DFT results

Calculations on the (010) face of FeSbSe (space group P21/c) (t_film = 9.0 Å) with HSE06 yield a theoretical smallest direct gap of 0.996 eV.
Calculations on Hg3Cd2Se5 (space group R3m) with HSE06 yield a theoretical smallest direct gap of 0.336 eV.
Calculations on AlCl3 (space group R-3) with HSE06+D3 yield a theoretical smallest direct gap of 7.036 eV.
Calculations on AlScN2 (space group I41/amd) (under 4 GPa) with HSE06 yield a theoretical smallest direct gap of 2.193 eV.
With HSE06, we obtain for AuCs2H5 (space group I4mm) (-2% equibiaxial strain in (001)) a theoretical smallest direct gap of 2.275 eV, a hole mass (harmonic mean over directions) of 1.365 m_e, an energy relative to the unstrained cell of 1.057 meV/atom and a mean in-plane stress, positive in tension of -0.363 GPa.
Calculations on Sr2CdO3 (space group Immm) with r2SCAN0 yield a theoretical smallest direct gap of 4.722 eV.
With rev-vdW-DF2, we obtain for SnB2TiO6 (space group R-3) (-1.6% equibiaxial strain in (11-20)) a theoretical smallest direct gap of 1.904 eV.
Calculations on Al3In2N5 (space group R-3m) with HSE06 yield a theoretical smallest direct gap of 3.626 eV.
Calculations on scheelite VLuO4 with optB88-vdW yield a theoretical smallest direct gap of 2.573 eV. In experiments on VLuO4 (I41/amd), the band gap is 3.76 eV (optical absorption).
With GW (G0W0 from HSE06), we obtain for 2H-NiSrO3 (under 3 GPa) (remark: doubtful: the differences between the cells may be largely numerical noise or rounding) a theoretical smallest direct gap of 3.962 eV and a median energy of the optical transitions of 6.355 eV.
With HSE06, we obtain for Au2SrBaS2H2 (space group P4mm) a theoretical smallest direct gap of 1.491 eV.
Calculations on AlPSe4 (space group I-4) with HSE06 yield a theoretical smallest direct gap of 2.668 eV.
With LDA, we obtain for KHSeO3 (space group P-1) a theoretical smallest direct gap of 4.304 eV.
With r2SCAN, we obtain for ZnCd2Mg2Te5 (space group Imm2) a theoretical smallest direct gap of 1.850 eV.
Calculations on Au2SrBa3O4Br2 (space group Cm) with HSE06 yield a theoretical smallest direct gap of 3.520 eV.
With HSE06, we obtain for HgCdMg4S6 (space group P1) (same cell size and shape as Mg4CdHgSe6) a theoretical smallest direct gap of 2.626 eV.